Task: estimate the DFT-r2SCAN result for TiTaSi2 (R-3m).
Answer: θ$_D$ from the mean sound velocity 358.4 K

Task: estimate the r2SCAN+U result for Cr1 Mn2 Na1 O6 (C2/c, monoclinic).
Answer: density ρ 3.82 g/cc and energy above the lowest-energy combination of other phases -23 meV per atom

Q: What does DFT-r2SCAN give for Nb1 O4 Sc1 (I$\bar{4}$, tetragonal)?
A: The mean surface energy of the equilibrium morphology is 0.94 J/m^2, the Wulff shape flatness is 1, the equilibrium morphology sphericity is 0.82 and the formation energy ΔE$_f$ for a 5 nm crystallite is -3.221 eV per atom.

Task: estimate the r2SCAN+rVV10 result for Al1 Ni1 Zr1 (P$\bar{6}$2m, hexagonal).
Answer: calculated energy band gap 0.00 eV

Task: estimate the DFT-r2SCAN result for Li1 P4 Rh6 (P$\bar{6}$m2, hexagonal).
Answer: magnetic moment per atom 0.00 μB/atom

Task: estimate the r2SCAN+rVV10 result for Pd2 Sr1 Zn2 (I4/mmm, tetragonal).
Answer: shear elastic modulus 25 GPa and Young's modulus (Y) 69 GPa

Task: estimate the DFT-r2SCAN result for O8 Th1 W2 (I4/m, tetragonal).
Answer: cell volume per atom 19.4 Å3/atom

Q: What does DFT-r2SCAN give for vacancy-ordered double perovskite K2PdCl6 (Fm-3m)?
A: The ion-clamped dielectric constant (r²SCAN) is 3.81.

Task: estimate the DFT-r2SCAN result for C15 TaV2 (Fd-3m).
Answer: lowest Γ-point phonon frequency excluding acoustic modes (imaginary reported as negative) 133.6 cm⁻¹

Q: What does DFT-PBEsol give for Li1 Sc2 Tc1 (Fm$\bar{3}$m, cubic)?
A: The electron–phonon coupling constant times mean square phonon energy is 127 meV² and the ω$_{log}$ is 16.0 meV.

Q: What does DFT-r2SCAN give for Ca1 F6 Re1 (Fm$\bar{3}$m, cubic)?
A: The calculated minimum vertical gap between the valence and conduction bands is 2.68 eV.

Q: What does DFT-r2SCAN give for A15 Nb$_3$Ga?
A: The density of electronic states g(E) within roughly 0.2 eV on either side of the Fermi level is 1.372 states/eV per atom.

Task: estimate the r2SCAN+D3(BJ) result for a sheet of HfSSe (P21/m) (2 layers).
Answer: cleaving energy 0.33 J/m^2

Task: estimate the DFT-r2SCAN result for B1 C2 Cr1 V2 (Cmcm, orthorhombic).
Answer: shear elastic modulus 225 GPa and Young's modulus (Y) 544 GPa

Q: What does r2SCAN+rVV10, for the best-conducting or the mean polarisation give for Au2 C6 K3 (P$\bar{3}$m1, trigonal)?
A: The E$_{pl}$ of the lowest plasmon mode (best-conducting or average polarization) is 1.57 eV.

As measured, AgInO2 (delafossite, R-3m) has an electron mobility of 1.4 cm²/(V s) (film, 3.3e+20 carriers per cm³, 298 K, Hall mobility, n-type, Sn doped) and an electron mobility of 1.4 cm²/(V s) (film, 3.3e+20 carriers per cm³, 298 K, Hall mobility, Sn-doped, degenerate n-type).
Q: What does PBEsol on HSE06 bands+SOC give for delafossite AgInO$_2$?
A: The direction-averaged μ$_e$ at 300 K is 338.2 cm² V⁻¹ s⁻¹, the μ$_e$,ab (300 K) is 298.7 cm² V⁻¹ s⁻¹, the c-axis electron mobility at 300 K is 417.2 cm² V⁻¹ s⁻¹, the average electron mobility in the strained plane at 300 K is 298.7 cm² V⁻¹ s⁻¹ and the out-of-plane component of the electron mobility μ$_n$ under in-plane strain (300 K) is 417.2 cm² V⁻¹ s⁻¹.

Task: estimate the r2SCAN, from the Fermi surface result for Nb1 O7 Ti2 W3 (P4mm, tetragonal).
Answer: directionally averaged Drude plasma energy 3.61 eV

Q: What does PBEsol+D3(BJ) give for Al1 Ga1 Sb2 (P$\bar{4}$m2, tetragonal) (P = 2 GPa)?
A: The cell volume per atom is 27.1 Å3/atom.

Q: What does DFT-HSE06 give for LiYZnAs2 (P3m1)?
A: The calculated energy band gap is 0.90 eV.

Q: What does DFT-PBEsol give for Hf1 Os2 Sc1 (Fm$\bar{3}$m, cubic)?
A: The cell volume per atom is 16.4 Å3/atom.

Task: estimate the DFT-r2SCAN result for C2 Mg1 W1 (R$\bar{3}$m, rhombohedral).
Answer: density ρ 8.89 g/cc, cohesive energy per atom 5.99 eV per atom and N(E$_F$) 0.187 per eV per atom

When unstrained GaP (zincblende, F-43m) is measured, the bulk modulus is 88.7 GPa.
Task: estimate the DFT-PBEsol result for zinc blende GaP (-1.5% equibiaxial strain in (001)).
Answer: bulk modulus B 91 GPa

Q: What does DFT-r2SCAN give for Cl3 Ga1 Mg1 (Pnma, orthorhombic)?
A: The magnetic moment per atom is 0.00 μB/atom.

Task: estimate the PBE+D3(BJ) result for a 2D sheet of Nb1 Se2 (180°-twisted bilayer with Se in the hollow position).
Answer: density of electronic states g(E) within roughly 0.2 eV on either side of the Fermi level 0.861 states/eV per atom and bilayer binding energy 0.620 J/m^2

Q: What does r2SCAN+rVV10 give for Ba3AsN (P63/mmc)?
A: The wavenumber of the softest optical phonon is -20 cm⁻¹ and the highest optical phonon frequency for q → 0 including the nonanalytic term is 473 cm⁻¹.

Task: estimate the HSE06@PBE result for cubic K$_2$HfCl$_6$.
Answer: calculated minimum direct energy gap 5.649 eV

Q: What does DFT-HSE06 give for matlockite-type SrBrF (P4/nmm)?
A: The formation energy per atom is -3.24 eV per atom.

Q: What does DFT-r2SCAN give for C2 Mg1 N2 Pt1 (I4/mmm, tetragonal)?
A: The cell volume per atom is 16.0 Å3/atom.

Task: estimate the DFT-r2SCAN result for B2 Li2 Se5 (Cmme, orthorhombic) (temperature: 300).
Answer: largest eigenvalue of κ$_{lat}$ (r2SCAN, phonon BTE, T = 300 K) 0.97 W/mK, worst-direction phonon thermal conductivity k$_{ph}$ at 300 K (Boltzmann transport, r2SCAN) 0.71 W/mK, κ$_L$ anisotropy (max/min) at 300 K from the r²SCAN phonon BTE 1.37, isotropic average of the lattice thermal conductivity tensor at 300 K without isotopic disorder (phonon Boltzmann equation, r2SCAN meta-GGA) 0.89 W/mK, mean phonon Γ/ω at 300 K (r2SCAN BTE) 4.8 % and Wigner coherence term as a fraction of the total lattice thermal conductivity at 300 K (r2SCAN, Boltzmann transport) 17 %

Experiment gives unstrained AlN (P63mc) a static permittivity of 9.
Task: estimate the PBE+D4 result for wurtzite AlN (P63mc) (+1.2% biaxial strain in the (0001) plane).
Answer: static dielectric constant κ 8.7

Measurements on unstrained O3 W1 (P21/c) find a volume of 13.24 Å³/atom (diffraction).
Task: estimate the DFT-PBE result for O3 W1 (P$\bar{4}$2$_1$m, tetragonal) (-1.2% equibiaxial strain in (001)).
Answer: cell volume per atom 14.2 Å3/atom

Q: What does DFT-r2SCAN give for Cu5 Gd1 (P6/mmm, hexagonal)?
A: The shear elastic modulus is 45 GPa and the Young's modulus (Y) is 120 GPa.